Calculated properties

r2SCAN meta-GGA gives thortveitite-type Sc2Ge2O7 (C2/m) an atomic volume of 13 A^3/atom.
r2SCAN+rVV10 gives PbSn3Se4 (Pm) an atomic volume of 28 A^3/atom.
PET-MAD-S 1.6 (machine-learned potential) gives RhPtAgAl (F-43m) (at 5 GPa) an atomic volume of 15 A^3/atom.
PET-MAD-S 1.6 (machine-learned potential) gives Mg4CuPdGe2 (P-6m2) an atomic volume of 18 A^3/atom.
r2SCAN+rVV10 predicts that BaNiSi2 (R3m) has an atomic volume of 21 A^3/atom.
r2SCAN meta-GGA predicts that TiVCu4Zn2 (P4/mmm) has an atomic volume of 13 A^3/atom.
r2SCAN+U predicts that Sr2FeMoO6 (I4/m) has an atomic volume of 12 A^3/atom. Experimentally, Sr2FeMoO6 (I4/mmm) has a volume of 12.28 Å³/atom (diffraction).
r2SCAN meta-GGA predicts that CsRb2PuF6 (P21/c) has an atomic volume of 23 A^3/atom.
r2SCAN meta-GGA gives Pb2Zr3O8 (C2/m) (+1% biaxial strain in the (010) plane) an atomic volume of 16 A^3/atom.
r2SCAN meta-GGA gives CaY4 (I4/m) an atomic volume of 35 A^3/atom.
SevenNet-0 (machine-learned potential) gives Pb4Zn2S3Te3 (P3m1) (at 3 GPa) an atomic volume of 32 A^3/atom.
r2SCAN meta-GGA gives Ca2PdPt3Ge4 (P-4m2) an atomic volume of 19 A^3/atom.